According to MACE-MPA-0 (machine-learned potential), NaCl-type ScAs (+2.4% equibiaxial strain in (001), other strain components zero) has a lowest optical-branch frequency at the BZ center (negative for an imaginary mode) of 185.6 1/cm.
At the r2SCAN level, Cs2Ni2O3 (space group I4/mmm) shows a mean atomic volume of 28.7 A^3/atom.
According to r2SCAN, the (100) surface plane of Lu-Ir compound Lu3Ir (space group Pnma, #62) has a work function of 2.82 eV.
According to VASP (PBEsol), beryllium-doped GaAs with a dopant concentration of 10^19.2 cm⁻³, grown at 480 °C and anion share 0.8 has a base-10 logarithm of the hole concentration per cm³ of 19.20, a log10(compensating charge concentration [cm^-3]) of 12.76, a log10 dopant solubility [cm^-3] of 20.40 and a supersaturation of the dopant of -0.444 eV.
At the r2SCAN level, triclinic CaGe2O5 shows a ΔEf of -2.28 eV/atom.
According to PBE, barium scandium tantalum oxide (Ba2ScTaO6) (space group P4/mmm, #123) (-1.2% (001) biaxial strain) has a calculated direct band gap of 1.272 eV. When unstrained Ba2ScTaO6 (Fm-3m) is measured, the band gap is 4.66 eV (powder, diffuse reflectance).
According to r2SCAN, MgSbAsO6 (space group P312) has a mass density of 5.40 g/cm³, an E_hull (compound itself excluded from the hull) of 58 meV atom⁻¹ and a cohesive energy of 4.49 eV/atom.
At the r2SCAN+rVV10 level, cesium nickel iodide (CsNiI3) (space group P6_3/mmc, #194) shows a maximum on-site magnetic moment of 1.42 Bohr magnetons, a saturation magnetisation μ_0M_s of 0.00 T and an energy by which FM order is favored over the best competing order of -18 meV per magnetic atom.